Calculated properties

| Crystal | Symmetry | Case | Theory | S-wave velocity of the polycrystalline material [km s⁻¹] | θD^el [K] | measured |
|---|---|---|---|---|---|---|
| AlGaP₂ | I4̄2d, tetragonal | - | DFT (PBEsol) | 3.890 | 471.9 | - |
| zinc-blende GaP | F-43m | -1% biaxial strain in the (111) plane | DFT (PBEsol) | 3.562 | 435.5 | unstrained GaP (F-43m): transverse speed of sound = 3.75 km/s, Debye temperature = 436 K (calorimetric, low-temperature limit) |
| alpha-GeTe | - | -3% uniaxial strain along [1-100] | DFT (PBEsol) | 2.256 | 250.8 | unstrained GeTe (R3m): Debye temperature = 166 K (calorimetric, low-temperature limit); unstrained GeTe (rhombohedral, R3m): transverse speed of sound = 1.959 km/s (ceramic, 300 K, ultrasonic flaw detector) |
| CdZnC₂O₆ | R3̄, rhombohedral | - | PET-OMAD-S (machine-learned potential) | 3.001 | 460.2 | - |
| rutile GeO2 | P42/mnm | +0.5% biaxial strain in the (001) plane | DFT (PBEsol) | 4.633 | 724.2 | unstrained GeO2 (rutile, P42/mnm): transverse speed of sound = 4.9 km/s (298 K); unstrained GeO2 (tetragonal, P42/mnm): Debye temperature = 870 K |
| HgCdSe₂ | P4̄m2, tetragonal | - | DFT (PBEsol) | 1.451 | 159.3 | - |
| KRbF₂ | P4/mmm, tetragonal | - | PET-OMAD-S (machine-learned potential) | 2.202 | 266.2 | - |
| Al₂InPAs₂ | I4̄m2, tetragonal | - | DFT (PBEsol) | 2.955 | 341.8 | - |
| Sn₂Ni₂TiZr | P4̄m2, tetragonal | - | PET-OMAD-S (machine-learned potential) | 3.002 | 380.6 | - |
| AlBN₂ | P4̄m2, tetragonal | +1.5% biaxial strain in the (001) plane | DFT (PBEsol) | 7.253 | 1183 | - |
| Mg₂KRbF₆ | Fm3̄m, cubic | - | DFT (PBEsol) | 3.590 | 503.8 | - |
| Na₄I₃Cl | Pm3̄m, cubic | - | DFT (PBE) | 1.688 | 175.9 | - |